DFT results

1. Mn5VTi4 (P4/mmm): r²SCAN reflectance dip wavelength 550 nm, reflectivity at the bottom of the spectral dip 46 %
2. CdCl2-type MgCl2, +5.4% shear strain between [1-100] and [11-20]: HSE06+D3 lowest zone-centre optic mode frequency (negative when imaginary) 150.1 cm⁻¹
3. Ni2SnP (Pnma): r²SCAN imaginary part of the dielectric constant due to interband transitions at 3 eV 13, imaginary part of the dielectric constant due to interband transitions at 5 eV 9.6
4. Cu2Pd7Ca3 (R-3m): r²SCAN reflectance at 450 nm 52 %, reflectance at 550 nm 60 %, reflectance at 633 nm 63 %, reflectance at 650 nm 63 %
5. Ta4SiB (P4/mcc): r²SCAN imaginary part of the dielectric constant due to interband transitions at 3 eV 17, imaginary part of the dielectric constant due to interband transitions at 5 eV 10
6. Fe10O9F11 (Pm): r²SCAN+U shifted to the HSE06 gap 589 nm refractive index along an indicatrix axis inclined at 39° to a 2.01, refractive index nb at 589 nm 2.16, refractive index at 589 nm at 41° to the c axis 2.19
7. 4H-SiC (P6_3mc), C interstitial: HSE06 (2-/-) level relative to the valence band maximum 2.78 eV, (2-/-) level's depth below the conduction band minimum 0.36 eV
8. MgLa3N (Pm-3m), gap: HSE06, wavelength: 365, period: 100, width: 30, height: 150: PBEsol, with independent particles film n at 365 nm 1.76, thin-film extinction coefficient (k) at λ = 365 nm 1.72
9. Nb2BaO6 (P4/mmm): HSE06 calculated min. direct gap 3.263 eV [observed: Nb2BaO6 (C2221): band gap 3.77 eV (powder, diffuse reflectance)]
10. zircon-type VLuO4 (I4_1/amd): HSE06 ω_max(Γ) of the simulation cell 945.6 cm⁻¹
11. NiZr on amorphous HfSiO4: r²SCAN (remark: a learned potential made the glass; this method failed a lab check: effective work function on HfO₂) EWF 3.937 eV
12. YNb2Ga2 (I4/mmm): r²SCAN mean Bader atomic volume of yttrium 16.1 Å³, mean Bader atomic volume of niobium 19.1 Å³, mean Bader atomic volume of gallium 21.9 Å³
13. antiperovskite InCo3N: vdW-DF-cx average DOS within approximately ±0.2 eV of the Fermi level 0.722 states/eV per atom, spin polarization ratio near the Fermi energy -33.23 %, maximum local spin moment 0.824 μ_B
14. AlRu3Y2 (R-3m), 99Ru Mössbauer spectrum: r²SCAN Ru isomer shift δ (vs. Ru metal) -0.01 mm/s, Mössbauer quadrupole coupling of ruthenium -0.52 mm/s, EFG tensor eigenvalue Vzz for Ru -6.74 ×10²¹ V/m², asymmetry parameter of the electric field gradient at Ru 0.95
15. CsCr(CO3)2 (R-3): r²SCAN+U convex hull distance ΔE_hull 0.0 meV atom⁻¹, ρ 3.68 g/cc
16. CoCa2F6 (P2_1/c): r²SCAN+U (remark: without LO-TO splitting) maximum zone-center phonon frequency (no LO-TO splitting) 462 cm⁻¹
17. Sr3Fe2O5 (Cmmm), (110) surface, ending in half a plane of Sr over O, from the bulk band edges: r²SCAN+U E_vac − E_CBM 2.11 eV
18. Ag2CdZrS4 (I-42m): HSE06 lowest zone-centre optic mode frequency (negative when imaginary) 41.52 cm⁻¹
19. GaNi2YSi (P4/nmm): r²SCAN number of electrons in occupied 4d states per Y atom 2.1, occupied Y 4d band center relative to the Fermi level -2.68 eV, number of electrons in occupied 3d states per Ni atom 8.9, occupied Ni 3d band center relative to the Fermi level -2.14 eV, number of electrons in occupied 4s states per Ga atom 1.1, occupied Ga 4s band center relative to the Fermi level -6.76 eV
20. Ga2SrAs2 (P2/m): r²SCAN+SOC (remark: The undoped crystal's own electrons and holes change the coefficient by 10 μV/K or more up to 10¹⁹ per cm³ at 900 K, and the second set's often at heavier doping and lower temperature too. Those values hang on the gap, and on giving electrons and holes the same relaxation time. r2SCAN usually makes a gap too narrow. HSE06 gives these bands a gap of 0.83 eV) undoped thermopower at 600 K with ∇T along the direction of best electrical conduction -429 uV/K, undoped thermopower at 900 K with ∇T along the direction of best electrical conduction -322 uV/K, Seebeck coefficient S of the undoped material at room temperature along the axis of second-highest conductivity -777 uV/K, Seebeck coefficient S of the undoped material at 600 K along the axis of second-highest conductivity 64 uV/K, Seebeck coefficient S of the undoped material at 900 K along the axis of second-highest conductivity 144 uV/K
21. SnIrTe4 (C2/m): r²SCAN+rVV10 colour parameter L* 78, CIELAB a* 0.00, b* (CIELAB color) 1, C* (CIELAB color) 1
22. film of Rh(111) on tetragonal zirconia-type HfO2(101): r²SCAN+rVV10 with HSE06 band edges φBn 2.95 eV
23. film of SiTe2(01-11) on SnF4(001): r²SCAN+rVV10 (remark: this method failed a lab check: work of separation) ideal work of separation (W_sep) 0.22 J m⁻²
24. ordered CdGeAs0.5P1.5 (C2), electrons in the conduction band: HSE06+SOC maximum power factor per unit relaxation time (PF/τ) for Seebeck magnitudes ≥ 100 μV/K at room temperature 1.2 ×10¹⁰ W/(m K² s)
25. ZnFe4Zr (F-43m): r²SCAN number of electrons in occupied 4d states per Zr atom 3.4, occupied Zr 4d band center relative to the Fermi level -2.34 eV, number of electrons in occupied 3d states per Fe atom 6.8, occupied Fe 3d band center relative to the Fermi level -2.40 eV, number of electrons in occupied 3d states per Zn atom 9.9, occupied Zn 3d band center relative to the Fermi level -7.23 eV
26. WSi2N4 on SbI3: r²SCAN+rVV10 with HSE06 band edges (remark: this method failed a lab check: barrier for holes) VBO (SbI3 relative to WSi2N4) -0.777 eV
27. NaAlW2O8 (C2/c): r²SCAN Al quadrupolar coupling constant CQ (absolute value) 2.14 MHz, frequency of the uppermost Al NQR line 0.628 MHz, EFG tensor eigenvalue Vzz for W 13.2 ×10²¹ V/m², asymmetry parameter of the electric field gradient at W 0.35
28. ordered Sr0.25Ca0.75O (Pm-3m), +3% biaxial strain in the (001) plane: r²SCAN+D3(BJ)-ATM volume per atom 15.2 Å³ per atom
29. MoTeO6 (R-3), O vacancy: DD-RSH-CAM (remark: further charges may be stable) (0/2+) level relative to the valence band maximum 2.26 eV, (0/2+) level's depth below the conduction band minimum 1.20 eV
30. film of Zr(10-10) on Li2ZrF6(10-11): r²SCAN+rVV10 (remark: this method failed a lab check: work of separation) ideal work of separation (W_sep) 0.89 J m⁻²
31. Pr6N3S4Br(103) surface (Pnma), outermost layer Br (out of SBr), subsurface PrS, PrBr, S, S (out of SBr) and S: r²SCAN shift of the outer Br atoms toward the vacuum, relative to the slab midplane 0.78 Å
32. Sc2Fe2Sr3As2O5 (I4/mmm): r²SCAN magnetic moment per atom 0.00 Bohr magnetons per atom